r2SCAN meta-GGA predicts that tetragonal CaMgGa₃ (I-4m2) has a volume of 20.6 Å³/atom.
revTPSS gives tetragonal Ti₂As₃S (P4mm) a volume of 16.5 Å³/atom.
r2SCAN meta-GGA gives tetragonal Si₃C (P-4m2) a volume of 14.7 Å³/atom.
SCAN predicts that cubic tetracobalt nitride (Pm-3m) (at a pressure of 16 GPa) has a volume of 9.5 Å³/atom.
r²SCAN+rVV10 predicts that rhombohedral Ba₄In₈Ge₁₅ (R3) has a volume of 26.3 Å³/atom.
GGA-PBEsol predicts that monoclinic CdHg₃Mg₄S₂Se₆ (Cm) (+1% strain applied along the [010] axis) has a volume of 26.6 Å³/atom.
r2SCAN meta-GGA gives orthorhombic ordered Hf₀.₅Ti₀.₅Si₂ (Amm2) a volume of 15.2 Å³/atom.
r2SCAN meta-GGA predicts that trigonal CrMnSb₂ (P-3m1) has a volume of 21.7 Å³/atom.
r2SCAN meta-GGA gives rhombohedral Ca₆Cr₂N₆H (R-3) a volume of 14.2 Å³/atom.
r2SCAN meta-GGA predicts that FeV3S6 (R-3) has a volume of 17.2 Å³/atom.
rev-vdW-DF2 predicts that trigonal Zr₂NbSe₂Te₄ (P3m1) has a volume of 26.9 Å³/atom.
DFT-LDA predicts that cubic ScZrGe₄ (F-43m) has a volume of 17.7 Å³/atom.
r2SCAN meta-GGA predicts that tetragonal NiRh₂Pt₂ (I4/mmm) has a volume of 13.8 Å³/atom.
r2SCAN meta-GGA predicts that trigonal ScGaO₂ (P-3m1) has a volume of 15.0 Å³/atom.
r2SCAN meta-GGA gives hexagonal Sc₄SnN₂S (P-6m2) a volume of 15.7 Å³/atom.
r2SCAN meta-GGA predicts that cubic Nd₃Rh₄Ge₁₃ (Pm-3n) has a volume of 18.6 Å³/atom.
GGA-PBEsol predicts that monoclinic In₂C₃ (C2/m) has a volume of 15.5 Å³/atom.
r2SCAN meta-GGA predicts that tetragonal Cr₂Si (I4/mmm) has a volume of 11.7 Å³/atom.
r²SCAN+rVV10 predicts that rhombohedral Tl₂H₂Te (R-3m) has a volume of 24.1 Å³/atom.
SCAN+rVV10 gives cubic perovskite BaNbO₃ (Pm-3m) ((111) in-plane biaxial strain of +0.5%) a volume of 13.7 Å³/atom. Experiment gives unstrained BaNbO3 (Pm-3m) a volume of 13.18 Å³/atom (diffraction).
r2SCAN meta-GGA gives VCrFeAl (F-43m) a volume of 12.4 Å³/atom.
GGA-PBEsol predicts that tetragonal strontium nickel tungstate (I4/m) (-2% strain applied along the [001] axis) has a volume of 12.0 Å³/atom. In experiments on unstrained Sr2NiWO6 (I4/m), the volume is 12.22 Å³/atom (diffraction).
r²SCAN+rVV10 gives Cs2Ag2HfS4 (C222) a volume of 28.5 Å³/atom.
r2SCAN meta-GGA predicts that Ca3Pt2Au (P4/mmm) has a volume of 21.8 Å³/atom.